DFT results

Electron carriers in Hg2CdS3 [Cmc2_1] was studied in r2SCAN + SOC (remark: The undoped crystal's own electrons and holes change the coefficient by 10 μV/K or more up to 10¹⁸ per cm³ at 900 K, and the second set's often at heavier doping and lower temperature too. Those values hang on the gap, and on giving electrons and holes the same relaxation time. r2SCAN usually makes a gap too narrow. HSE06 gives these bands a gap of 1.02 eV), where its Seebeck coefficient at 300 K (doping 1e+18 per cm³) equals -162 μV/K and its Seebeck coefficient at 300 K (doping 1e+19 per cm³) equals -54 μV/K.

Pd3P2S8 [P-3m1] was studied in SCAN, where its formation energy equals -0.41 eV per atom.

Within r2SCAN, K2Na3InO4 [Pnnm] is found to have a shear modulus of 25.0 GPa, a Young's modulus of 64.2 GPa, a Poisson ratio of 0.28, a density of 3.28 g/cm³, a hydrostatic bulk modulus of 48.0 GPa and a universal anisotropy index of 0.24.

rutile MgF2 [P4_2/mnm] (on the r2SCAN structure) was studied in mTASK, where its calculated band gap equals 12.08 eV. In the lab, it shows a band gap of 12.4 eV (reflectance).